Calculated properties

[DFT-HSE06] Al2GaCuIr2Ti3 (space group Amm2, No. 38): computed energy gap = 0.00 eV
[DFT-HSE06] TaAuS3 (space group Pnma, No. 62): computed energy gap = 0.96 eV
[DFT-HSE06] Cs3ClF2 (space group P-3m1): computed energy gap = 6.39 eV
[r2SCAN+rVV10] KNaMnSe3 (space group P-1): computed energy gap = 0.00 eV
[GW (G0W0 from r2SCAN)] layered perovskite Ti2Ca3O7: computed energy gap = 4.46 eV [experiment: band gap 3.94 eV (single crystal, 300 K, optical absorption)]
[HSE12s] AlCuNiZr (space group F-43m, No. 216), (110) surface, slab thickness = 8.6 Å: computed energy gap = 0.00 eV
[DFT-r2SCAN] Li3Be2PO4F4 (space group R3, No. 146): computed energy gap = 7.09 eV
[DD-r2SCANH] ScBiO3 (space group C2/m): computed energy gap = 3.88 eV
[rev-vdW-DF2] trieuropium tetrasulfide (space group I-43d, No. 220): computed energy gap = 0.00 eV [experiment: optical gap 1.7 eV (Th3P4 type, optical absorption edge)]
[DFT-PBEsol] Li2ZnSi (space group P63/mmc): computed energy gap = 0.00 eV
[DFT-HSE06] La4GeP2Se (space group P2/m, No. 10): computed energy gap = 0.00 eV
[DFT-r2SCAN] ordered Nb3Ga0.5Al0.5 (space group Pm-3, No. 200): computed energy gap = 0.00 eV
[DFT-r2SCAN] GaIr4Ca2Si3 (space group P-4m2, No. 115): computed energy gap = 0.00 eV
[r2SCANh] monoclinic AlGaO3: computed energy gap = 5.01 eV [experiment: AlGaO3 (alloy, R-3c): band gap 6.45 eV (film, XPS energy-loss onset)]
[DFT-r2SCAN] AcGe2 (space group I4_1/amd, No. 141): computed energy gap = 0.00 eV
[DFT-HSE06] Na2PdSe2 (space group Cmc21): computed energy gap = 1.55 eV
[DFT-r2SCAN] W4Nb4Ta3 (space group C2/m, No. 12): computed energy gap = 0.00 eV
[MS2] Ga16Os7Zr6 (space group Fm-3m, No. 225): computed energy gap = 0.00 eV
[DFT-HSE06] rhodium sesquioxide (space group Immm, No. 71): computed energy gap = 0.92 eV [experiment: Rh2O3 (I, R-3c): band gap 1.4 eV]
[DFT-HSE06] Sn5GeSi3C (space group Cm, No. 8), -4.5% (001) biaxial strain: computed energy gap = 0.00 eV
[DFT-HSE06] Na5InCl6 (space group C2/m): computed energy gap = 4.22 eV
[DFT-HSE06] BiLaO3 (space group Pnma, No. 62): computed energy gap = 3.86 eV
[DFT-HSE06] HgMgCd4Se5Te (space group Cm, No. 8): computed energy gap = 1.28 eV
[GW (G0W0 from r2SCAN)] Hf2TeO6 (space group P2_1/c, No. 14), start: r²SCAN: computed energy gap = 4.99 eV
[DD-r2SCANH with spin-orbit coupling] La3InO6 (space group Cmc21): computed energy gap = 5.16 eV
[DFT-r2SCAN] tin(IV) selenide (space group Fd-3m, No. 227): computed energy gap = 0.66 eV [experiment: SnSe2 (1T layered hexagonal (trigonal), P-3m1): band gap 1.21 eV (77.6 K, scanning tunneling spectroscopy)]
[r2SCAN+rVV10] BiRaO2Cl (space group Cmcm, No. 63): computed energy gap = 3.48 eV
[DFT-HSE06] YbCaBr4 (space group C2/m, No. 12): computed energy gap = 3.29 eV
[r2SCAN+D4] BiCu2SbS4 (space group P3m1): computed energy gap = 0.53 eV
[DFT-HSE06] ZrCrO4 (space group P1, No. 1): computed energy gap = 2.40 eV
[BLYP] Sn3SeTe2 (space group Immm): computed energy gap = 0.00 eV
[DFT-r2SCAN] Cs2NaAs3O9 (space group P63/m): computed energy gap = 3.96 eV